Calculations on CuTlTe2 in I-42d with PBEsol yield a volume of 30.4 Å³ per atom. With r2SCAN, we obtain for the La-Ni-Zn compound La3Ni7Zn2 in R-3m, No. 166 a volume of 15.8 Å³ per atom. Calculations on L1₁-ordered PtCu with r2SCAN yield a volume of 13.6 Å³ per atom. Calculations on AlMoBr7 (aluminum molybdenum bromide) in Pc, No. 7 with r2SCAN+U+rVV10 yield a volume of 33.5 Å³ per atom. With HISS, we obtain for Zr4B2SbS in P-6m2, No. 187 a volume of 17.5 Å³ per atom. With r2SCAN+U, we obtain for KBaPuBr6 (potassium barium plutonium bromide) in P42nm, No. 102 a volume of 42.0 Å³ per atom. With HSE06, we obtain for BaHfNb2O8 in P-3m1 a volume of 18.0 Å³ per atom. With r2SCAN+U, we obtain for Sr2MgNpO6 (strontium magnesium neptunium oxide) in P21/c, No. 14 a volume of 13.6 Å³ per atom. With r2SCAN, we obtain for o-ScRuSi a volume of 15.9 Å³ per atom. With r2SCAN, we obtain for CaBi2S3O in Cm, No. 8 a volume of 25.0 Å³ per atom. Calculations on NaBa4SiS4 in I-4, No. 82 with r2SCAN yield a volume of 33.2 Å³ per atom. Calculations on Fe2Co4GaSi in R-3m with r2SCAN yield a volume of 11.2 Å³ per atom. Calculations on the La-Co-Sn compound La2Co2Sn in Cmmm, No. 65 with r2SCAN yield a volume of 23.8 Å³ per atom. With r2SCAN, we obtain for Ca2AgSbO6 in P21/m a volume of 12.8 Å³ per atom. Calculations on Na2TlPO4 in I-42m with HSE06 yield a volume of 14.8 Å³ per atom. Calculations on MoCo3B2 (molybdenum cobalt boride) in P6/mmm, No. 191 with HSE12s (remark: doubtful: a missing or small moment may come from starting with too little spin, or none) yield a volume of 9.2 Å³ per atom. Calculations on Hf2ZrSnS8 in Pm with PET-OMAD-S+D3(BJ) (machine-learned potential) yield a volume of 20.6 Å³ per atom. Calculations on Cu2ZnTeO6 in C2/c with r2SCAN+U yield a volume of 12.6 Å³ per atom. With r2SCAN+U, we obtain for Hg-1223 (Hg1223) a volume of 14.9 Å³ per atom. Calculations on PrZn11 in I41/amd with r2SCAN yield a volume of 15.6 Å³ per atom. Calculations on YRu in P63/mmc with vdW-DF3-opt1 yield a volume of 22.5 Å³ per atom. Calculations on the Pd-Pt-Au compound Pd6PtAu in P4/mmm, No. 123 with r2SCAN yield a volume of 15.3 Å³ per atom. Experimentally, NiSnF6 (R-3) has a volume of 13.18 Å³/atom (diffraction). Calculations on NiSnF6 in R-3 with MACE-MPA-0 (machine-learned potential) yield a volume of 13.8 Å³ per atom. Calculations on Mg4Sn3S7 (magnesium tin sulfide) in Imm2, No. 44 (at 0.5 GPa) with r2SCAN yield a volume of 20.8 Å³ per atom.